crystal, symmetry, system, method, remark, result, experiment
Pb3ZrTi2O9, Cm, "H in an interstitial position, under the most favorable growth conditions for the defect", r²SCAN with HSE06 band edges, -, formation energy with Fermi level at valence band top (charge +1) -1.06 eV; formation energy with Fermi level at valence band top (charge -1) 4.91 eV, -
CuAgZnSnS4, I-4, -, r²SCAN, -, lowest optical phonon at the zone centre (negative if imaginary) 53.52 cm⁻¹, -
SrAg2SnSi, I4mm, -, r²SCAN, -, mean interband ε2 from 800 to 2500 nm 15, -
ZrSn4S7Se3, P3m1, "I substituting for Se (site 1 of 3), 1 in 9", rVV10, doubtful, substitution energy -0.16 eV, -
Mn2Pd4SiGe, Amm2, spins alternating (100) planes, r²SCAN, doubtful: it includes the strain energy of another functional's geometry, energy relative to the ferromagnetic start 31.09 meV per Mn atom, -
Sr2CaInO, P4/mmm, -, r²SCAN+rVV10, -, "electrons per atom (filled shells, In 5s) 1.6; band centre from the Fermi level (filled shells, In 5s) -4.97 eV; electrons per atom (filled shells, In 5p) 3.6; band centre from the Fermi level (filled shells, In 5p) -0.76 eV; electrons per atom (filled shells, O 2p) 5.4; band centre from the Fermi level (filled shells, O 2p) -4.11 eV", -
Heusler TiMnCo2, -, -, r²SCAN, -, magnetisation 1.17 T; spin polarisation at Fermi level 84 %, -
Y4Ga2N, I4/mmm, -, r²SCAN, -, phonon-limited resistivity at 300 K along the best direction 67.89 μΩ cm, -
η-AuSn4, Ccce, -, PBE+D3, -, energy of formation -0.09 eV per atom, AuSn4 (Aea2): formation enthalpy = -39.5 kJ/mol (solution calorimetry)
PbSeO3, P2_1/m, -, r²SCAN+rVV10, without LO-TO splitting, top optical phonon 794 cm⁻¹, -
TiCu2Al, Fm-3m, uniaxially strained by +3% along [110], EAM (force field), -, lowest optical phonon at the zone centre (negative if imaginary) 154.5 cm⁻¹, -
Lu3Sc4MgIr8, P4/mmm, -, r²SCAN, -, shear modulus 81 GPa; Young's modulus 209 GPa, -
HfTi2Ir, Immm, -, r²SCAN, -, field gradient Vzz (Ti) 2.65 ×10²¹ V/m²; field gradient's asymmetry (Ti) 0.74, -
TiV5Mo2, I4/mmm, -, r²SCAN, -, magnetisation 0.30 T; spin polarisation at Fermi level -17 %, -
TiMnRhSi, F-43m, -, r²SCAN, -, gap slope with pressure -4.4 meV/GPa; computed gap slope with log volume 1.04 eV; computed least direct gap slope with log volume -1.16 eV; hydrostatic bulk modulus 240 GPa, -
Fe2AlGe, Pm-3m, -, r²SCAN, -, colour CIELAB (L*) 76; colour CIELAB (a*) 2; colour CIELAB (b*) 7; colour CIELAB (C*) 7, -